Calculated properties

We ran r²SCAN+rVV10 on amorphous Hf56Si27Al17 oxynitride with 6% N (remark: a learned potential made the glass) and found that its Cahill-Pohl minimum thermal conductivity at 300 K is 0.99 W/(m K), its Cahill-Pohl minimum thermal conductivity at high temperature is 1.1 W/(m K), its longitudinal speed of sound is 5.21 km/s and its transverse speed of sound is 2.76 km/s.
When melt-quenched amorphous Al$_{2}$O$_{3}$–Ta$_{2}$O$_{5}$ (63 mol% Al$_{2}$O$_{3}$, 37 mol% Ta$_{2}$O$_{5}$) is calculated with r²SCAN+rVV10 (remark: a learned potential made the glass), the density is 5.376 g/cm³, the Young's modulus is 120.813 GPa, the mean coordination of the cations is 4.962, the mean bond length is 1.876 Å and the formation energy is -3.123 eV/atom.
When Zr$_{4}$N$_{3}$ [No. 12] is calculated with r2SCAN meta-GGA, the formation energy is -1.71 eV/atom.
When Al4NPAs2 [Pm] (on the lattice of Ga4NPAs2) is calculated with HSE06 hybrid DFT, the theoretical band gap is 0.38 eV.
We ran r2SCAN meta-GGA on Cu2FeSnSe4 [I-42m] (at 300 K) and found that its lattice thermal conductivity within one 100 nm grain (a) is 3.0 W/(m K), its lattice thermal conductivity within one 100 nm grain (b) is 3.0 W/(m K) and its lattice thermal conductivity within one 100 nm grain (c) is 2.5 W/(m K).
We ran r²SCAN+rVV10 on PtPb3Bi [P42/mnm] and found that its states at the Fermi level per eV per atom of its element (Pt 5d) is 0.22, its states at the Fermi level per eV per atom of its element (Pb 6s) is 0.054, its states at the Fermi level per eV per atom of its element (Pb 6p) is 0.35, its states at the Fermi level per eV per atom of its element (Bi 6s) is 0.051 and its states at the Fermi level per eV per atom of its element (Bi 6p) is 0.33.
When SnP$_{3}$O$_{9}$ [No. 188] is calculated with HSE06 hybrid DFT, the theoretical band gap is 1.35 eV.
We ran r2SCAN meta-GGA on GaPtMgCa [No. 36] and found that its quadrupole coupling size (Mg) is 7.54 MHz, its highest NQR line (Mg) is 2.24 MHz, its field gradient Vzz (Ga) is 3.86 ×10²¹ V/m², its field gradient's asymmetry (Ga) is 0.65, its quadrupole coupling size (Ga) is 15.9 MHz and its highest NQR line (Ga) is 8.52 MHz.
We ran r²SCAN+rVV10 on C$_{17}$H$_{22}$N$_{2}$O$_{2}$ [No. 1] and found that its formation energy is -0.20 eV/atom.
We ran r2SCAN meta-GGA on cadmium thiogallate (Ga$_{2}$CdS$_{4}$) and found that its theoretical band gap is 2.71 eV. When it is measured, the band gap is 3.44 eV.
When V$_{2}$S$_{3}$O$_{12}$ [No. 15] is calculated with r²SCAN+U, the energy above hull is 59 meV/atom and the density is 3.24 g/cm³.
When AlGaCo$_{2}$ [No. 123] is calculated with r2SCAN meta-GGA, the states at the Fermi level is 0.21 per eV per atom.
We ran r2SCAN meta-GGA on a TlPr$_{2}$(100) slab [No. 59] (TlPr2-terminated, with TlPr2 beneath) and found that its tensile surface stress averaged over directions is 1.0 N/m.
When Sn$_{2}$CdO$_{2}$Br$_{2}$ [No. 12] is calculated with r²SCAN+rVV10, the hole mass (at 13° from a) is 0.70 m_e, the hole mass (at 13° from the normal to the ab plane) is 1.8 m_e and the hole mass (along b) is 3.1 m_e.
We ran SevenNet-0 (machine-learned potential) on W3Ir [Pm-3n] and found that its lowest optical phonon at the zone centre (negative if imaginary) is 79.32 cm⁻¹.
We ran MS-PBEl on Al$_{3}$Co$_{2}$Mo [No. 123] and found that its volume is 12.6 Å³/atom.
When Zr8Ti [I4/mmm] is calculated with r2SCAN meta-GGA, the electrons per atom (filled shells, Zr 4d) is 3.1, the band centre from the Fermi level (filled shells, Zr 4d) is -1.40 eV, the electrons per atom (filled shells, Ti 3d) is 2.7 and the band centre from the Fermi level (filled shells, Ti 3d) is -1.14 eV.
When Ga$_{2}$CuAsTe$_{2}$ [No. 119] is calculated with r²SCAN + SOC, the valence split off energy is 0.46 eV, the valence spin splitting is 2 meV, the valence spin splitting coefficient α is 0.44 eV Å, the conduction spin splitting is 0.00 meV and the conduction spin splitting coefficient α is 0.17 eV Å.
We ran HSE06 hybrid DFT on Ta$_{2}$WNbSi$_{4}$ [No. 25] (remark: doubtful: it includes the strain energy of another functional's geometry) and found that its formation energy is -0.27 eV/atom.
When Ga$_{5}$Ag$_{6}$Mg [No. 12] is calculated with r2SCAN meta-GGA, the reflectance (450 nm) is 80 %, the reflectance (550 nm) is 82 %, the reflectance (633 nm) is 80 % and the reflectance (650 nm) is 80 %.
We ran r²SCAN+rVV10 on a film of Fd$\bar{3}$m LuIr$_{2}$(111) on P6$_{3}$/mmc Sc$_{2}$O$_{2}$S(0001) (remark: this method failed a lab check: work of separation) and found that its work of separation is 1.82 J/m².
We ran r²SCAN+rVV10 on a film of P6$_{3}$/mmc Cd(0001) on I$\bar{4}$2d AgInS$_{2}$(103) and found that its shortest distance across is 2.53 Å and its interface dipole is -2.06 eV.
We ran r²SCAN0 on orthorhombic YF$_{3}$ [No. 62] and found that its theoretical band gap is 11.65 eV.
When Zn$_{3}$Pd$_{12}$Ni [No. 123] is calculated with r2SCAN meta-GGA, the nearest neighbours (Ni–Pd) is 2.70 Å, the nearest neighbours (Pd–Pd) is 2.70 Å and the nearest neighbours (Pd–Zn) is 2.72 Å.
When TiMoSb [I4/mmm] is calculated with r2SCAN meta-GGA, the volume is 19.0 Å³/atom.
We ran HSE06+D3 on spinel Cr$_{2}$ZnO$_{4}$ and found that its formation energy is -2.23 eV/atom. When it is measured, the formation enthalpy is -1548.1 kJ/mol (298 K).
When RhHfAs [No. 62] is calculated with r2SCAN meta-GGA, the mean Bader charge (Hf) is 1.69 e, the mean Bader charge (Rh) is -0.73 e and the mean Bader charge (As) is -0.96 e.
When hole transport in SrZn(OH)$_{4}$·H$_{2}$O [No. 2] is calculated with HSE06 + SOC (remark: The holes are so heavy that they may hop rather than move in bands, which the calculation assumes), the Seebeck coefficient at 300 K (doping 1e+18 per cm³) is 763 μV/K, the Seebeck coefficient at 300 K (doping 1e+19 per cm³) is 565 μV/K, the Seebeck coefficient at 300 K (doping 1e+20 per cm³) is 367 μV/K and the Seebeck coefficient at 300 K (doping 1e+21 per cm³) is 173 μV/K.
We ran r2SCAN meta-GGA on SnIn$_{2}$Rh$_{3}$Y$_{3}$ [No. 38] and found that its states at the Fermi level is 0.61 per eV per atom.
When ZnCa$_{3}$O [No. 221] is calculated with HSE06 hybrid DFT, the bulk modulus is 48 GPa.
When Sc$_{2}$O$_{3}$ [No. 194] is calculated with LC-ωPBE, the volume is 12.2 Å³/atom. In experiments on Sc2O3 (Ia-3), the volume is 11.92 Å³/atom (diffraction).
We ran r²SCAN+rVV10 on NH4NiMoSe4 [P1] and found that its nearest neighbours (N–H) is 1.03 Å, its nearest neighbours (Ni–Se) is 2.32 Å and its nearest neighbours (Mo–Se) is 2.33 Å.